GGA-PBEsol gives rock-salt barium monosulfide (-2% biaxial strain in the (001) plane) a Poisson's ratio from the Hill-averaged bulk and shear moduli of 0.280, a speed of sound (longitudinal, polycrystalline) of 4.463 km s⁻¹, a polycrystalline transverse sound velocity of 2.469 km s⁻¹ and an elastic-constant Debye temperature TD of 261.2 K.
the RPA on formation and cohesion (on PBEsol's orbitals) predicts that monoclinic aluminum orthoniobate (C2/m) has a formation energy E_f at the RPA level of -2.98 eV/atom.
r2SCAN gives germanium containing 10^19.9 gallium atoms per cm³ and grown at 575 °C a log₁₀ of the valence-band hole concentration in cm⁻³ of 19.90 and a μ − μ_sat of -0.512 eV.
r²SCAN predicts that Ba₃FeN₃ (P6₃/m) has an enthalpy of formation of -0.74 eV/atom.
r²SCAN predicts that Heusler Ir₂MnAl has an RMS Fermi velocity vF,rms of 4.91 10⁵ m/s.
r2SCAN+D4 gives germanium monoarsenide (GeAs) (P6₃mc) a layer exfoliation energy of 19.8 meV Å⁻².
HSE predicts that BiAu₃I₆ (P312) has a calculated VBM–CBM gap of 2.72 eV.
the Bethe-Salpeter equation (on r2SCAN's bands) predicts that Ti₂O₃F₂ (Cmmm) has a S1 exciton binding energy (BSE) of 0.784 eV, a first bright exciton energy above S1 of 118 meV, a total oscillator strength of the lowest bright exciton of 3.53 per nm³, a lowest bright exciton oscillator strength for optimally polarised light of 10.6 per nm³ and an energy of the lowest singlet exciton relative to the lowest triplet of 32.3 meV.
r²SCAN gives CaGa2SiO6 (P21/c) a CBM effective mass of 0.39 m₀.
PET-OMAD-S (machine-learned potential) gives antifluorite Li2Te (Fm-3m) a volume of 22.3 Å3/atom. In the lab, Li2Te (Fm-3m) shows a volume of 22.93 Å³/atom (diffraction).
GGA-PBE gives Li2MgBr4 (Cmmm) an enthalpy of formation of -1.53 eV/atom.
PW91 predicts that Li5Zn2 (R-3m) has a volume of 15.7 Å3/atom.